## MgTiO3 (space group P-1)
DFT-r2SCAN results
elastic shear modulus: 33.5 GPa
elastic modulus: 87.4 GPa
Poisson ratio: 0.31
density: 2.81 g cm⁻³
bulk modulus B: 66.1 GPa
elastic anisotropy index Aᵁ: 2.4
lab value: MgTiO3 (R-3): bulk modulus 161 GPa (single crystal, high-pressure single-crystal X-ray diffraction); MgTiO3 (geikielite, rhombohedral, R-3): density 3.896 g/cm³ (X-ray)

## Zn2Sn2AsP3 (space group C2)
DFT-r2SCAN results
elastic modulus c11: 126 GPa
elastic modulus c12: 52.2 GPa
elastic modulus c13: 35.1 GPa
elastic modulus c22: 107 GPa
elastic modulus c23: 52.0 GPa
elastic modulus c33: 125 GPa

## Tl4NpO5 (space group I4/m)
r²SCAN+rVV10 results
thermal-conductivity-weighted median phonon mean free path at 300 K from r2SCAN BTE calculations: 8.9 nm
relative weight of four-phonon processes in the scattering of heat-conducting phonons at 300 K (r2SCAN Boltzmann transport): 17.7 %

## half-Heusler ScNiBi (space group F-43m)
DFT-r2SCAN results
dω_max/dP: 4.3 cm-1/GPa
γ_i of the highest-frequency mode: 1.94
minimum mode Grüneisen parameter for frequencies at or above 50 cm-1: 1.81
bulk modulus of elasticity: 99 GPa

## Os(10-11)/AlInN2(010) [wurtzite (10-10)] interface
r²SCAN+rVV10 results
shortest nearest-neighbour distance across the interface: 2.21 Å
interface dipole Δ: 1.30 eV

## C22H18N2O4 (space group P-1)
r²SCAN+rVV10 results
E_f: -0.18 eV atom⁻¹

## ZrC2N4 (space group P21/c)
r²SCAN+rVV10 results
density: 4.26 g cm⁻³
energy relative to competing phases: 24 meV atom⁻¹
cohesive energy: 6.45 eV atom⁻¹

## Pnnm NiSb2(101) on Fd-3m Ge(100)
r²SCAN+rVV10 with HSE06 band edges results
remark: this method failed a lab check: a barrier's change between two metals on one substrate
n-type Schottky barrier height: 0.714 eV
p-type Schottky barrier height: -0.0428 eV